DFT results

trigonal Ru<sub>3</sub>RhB<sub>6</sub> [P3m1, #156] / r2SCAN meta-GGA / atomic volume 9.4 Å³/atom
orthorhombic Ag<sub>3</sub>PS<sub>4</sub> [Pmn2<sub>1</sub>, #31] / r²SCANh / atomic volume 21.5 Å³/atom; vs observed: volume = 21.32 Å³/atom (diffraction)
rhombohedral NaZn<sub>2</sub>InS<sub>4</sub> [R-3m, #166] / r2SCAN meta-GGA / atomic volume 20.4 Å³/atom
hexagonal V<sub>2</sub>CN [P-6m2, #187] / vdW-DF2 / atomic volume 11.1 Å³/atom
t-ZrO<sub>2</sub>, ε_[110] = +2%, uniaxial / rigid-ion Morse (force field) (remark: doubtful) / atomic volume 11.2 Å³/atom; vs observed: unstrained ZrO2 (P42/nmc): volume = 11.16 Å³/atom (diffraction)
tetragonal PdTl<sub>2</sub> [I4/mcm, #140] / r2SCAN meta-GGA / atomic volume 22.5 Å³/atom; vs observed: volume = 21.58 Å³/atom (diffraction)
AlB2-type VB<sub>2</sub> / GGA-PBEsol / atomic volume 7.7 Å³/atom; vs observed: volume = 7.93 Å³/atom (295 K, diffraction)
tetragonal V<sub>2</sub>FeB<sub>2</sub>H [P4/mbm, #127] / r2SCAN meta-GGA / atomic volume 8.1 Å³/atom
Sm2Mo2O7 [I41/a] / r²SCAN+U / atomic volume 12.9 Å³/atom
CrB-type HfAl [Cmcm] / r2SCAN meta-GGA / atomic volume 18.8 Å³/atom
orthorhombic YPtSi [Pnma, #62] / r²SCAN+rVV10 / atomic volume 18.5 Å³/atom
rhombohedral CaBe<sub>2</sub>Zn<sub>2</sub>P<sub>3</sub> [R-3m, #166] / r2SCAN meta-GGA / atomic volume 16.7 Å³/atom
C54 TiSi<sub>2</sub> [Fddd, #70], -2% equibiaxial strain in (001) / BLYP / atomic volume 14.5 Å³/atom; vs observed: unstrained TiSi2 (Fddd): volume = 14.14 Å³/atom (diffraction)
trigonal Cs<sub>2</sub>NaCrBr<sub>6</sub> [P-3m1, #164] / r²SCAN+rVV10 / atomic volume 32.4 Å³/atom
W3Ag [Pm-3m] / EAM (force field) / atomic volume 17.6 Å³/atom
trigonal In<sub>2</sub>AlN<sub>3</sub> [P3m1, #156] / DFT-LDA / atomic volume 13.5 Å³/atom